Fluorine
Electron affinity: 3.40 eV

Uranium
Electron affinity: 0.31 eV

Neon
Electron affinity: no stable anion

Selenium
Electron affinity: 2.02 eV

Gadolinium
Electron affinity: 0.21 eV

Aluminum
Electron affinity: 0.43 eV